Computed values

r2SCAN+rVV10 predicts that FeIn2GaTe4 (C2) has a max. atomic moment of 3.53 Bohr magnetons, a magnetization of 0.00 T and an energy of the lowest non-ferromagnetic order relative to the ferromagnetic state of -77 meV per magnetic atom.
PET-OMAD-S (machine-learned potential) predicts that rock-salt SrTe (Fm-3m) has a G_VRH of 20.37 GPa, a Young's modulus (Voigt–Reuss–Hill average) of 50.55 GPa, an elastic stiffness constant C11 of 80.71 GPa, an elastic stiffness constant C12 of 8.36 GPa, an elastic stiffness constant C44 of 13.60 GPa and a highest zone-center phonon frequency of the computed cell of 126.3 cm⁻¹.
r²SCAN predicts that orthorhombic Mg3FeB8 (Cmmm, No. 65) ((001) biaxial strain, ε_∥ = +1.5%, ε_⊥ = 0) has a density of electronic states g(E) within roughly 0.4 eV on either side of the Fermi level of 0.270 states/eV per atom, a DOS spin polarization near E_F of -14.24 % and a maximum spin magnetic moment on a single atom of 3.029 Bohr magnetons.
r²SCAN gives tetragonal Sr2ZnGe2OSe6 (P-42_1m, No. 113) a net magnetic moment μ of 0.00 μ_B/atom.
r²SCAN gives tetragonal Re5Si3 (I4/mcm, No. 140) a mass per unit volume of 15.59 g/cc, an atomisation energy per atom of 6.57 eV per atom and an electronic DOS g(E_F) of 0.62 per eV per atom. In the lab, Re5Si3 (phase not stated) shows a density of 15.44 g/cm³ (X-ray).
HSE06 predicts that monoclinic TlRh5S8 (C2/m, No. 12) has a computed smallest direct band-gap energy E_g,dir of 1.20 eV.
PET-OMAD-S (machine-learned potential) predicts that trigonal MoSi3C4 (P3m1, No. 156) has a frequency of the lowest Γ-point optical mode (negative values denote imaginary frequencies) of 101.6 cm⁻¹.
r²SCAN gives orthorhombic potassium metavanadate (Pbcm, No. 57) a volume per atom of 15.7 Å³/atom. In the lab, it shows a volume of 15.87 Å³/atom (diffraction).
PBE gives orthorhombic CsMnGeTe4 (I222, No. 23) a mass per unit volume of 4.11 g/cc, an E_compound − E_competing phases of 74 meV atom⁻¹ and an atomisation energy per atom of 2.89 eV per atom.
r2SCAN+rVV10 predicts that rhombohedral LaMg2InTe4 (R3m, No. 160) has a computed smallest direct band-gap energy E_g,dir of 1.85 eV.
PBE predicts that cubic Cs2CuGaI6 (Fm-3m, No. 225) has a volume per atom of 38.8 Å³/atom.
LDA gives TiNi2Al (Fm-3m) a volume per atom of 12.0 Å³/atom.
r²SCAN gives orthorhombic magnesium silicon nitride (Pna2_1, No. 33) a volume per atom of 10.6 Å³/atom.
r²SCAN gives La2PtAs (I41/amd) a G of 26 GPa and an E of 69 GPa.
r²SCAN gives Ta2N3 (P-4m2) a formation energy from the elements of -1.25 eV per atom.
r2SCAN+rVV10 gives orthorhombic SnOBr2 (Immm, No. 71) a highest hole effective mass in any crystal direction of 3.008 m_e, an energy separation to the next band at the valence band maximum of 0.68 eV and an average in-plane m_e* of 0.25 m_e.